Computed values

* orthorhombic vanadium(III) oxyfluoride [#62]: r2SCAN+U hole eff. mass (a direction) 3.6 m_0, m<sub>h</sub>* (∥ c) 4.8 m_0, m<sub>h</sub>* (∥ b) 10 m_0
* C14H8I2N4 [P21/c]: r2SCAN+rVV10 m<sub>h</sub>* (∥ b) 4.7 m_0, hole eff. mass (a direction) 7.1 m_0
* tetragonal AgAu [#141]: DFT-r2SCAN free-carrier plasma frequency 8.38 eV, v<sub>F</sub>,rms 13.5 ×10⁵ m/s, product of resistivity and mean free path 9.66 ×10⁻¹⁶ Ω m², minimum plasma energy ħω_p 8.11 eV, highest plasma frequency ω<sub>p</sub> in any direction 8.90 eV, ρλ product along the best axis 8.45 ×10⁻¹⁶ Ω m² [expt.: Au0.5Ag0.5 (alloy, Fm-3m): plasma energy = 9.02 eV (film, Drude term of a Drude plus two-critical-point model)]
* orthorhombic NH<sub>4</sub>CuPO<sub>4</sub>·H<sub>2</sub>O [#31]: DFT-HSE06 theoretical bandgap 3.1 eV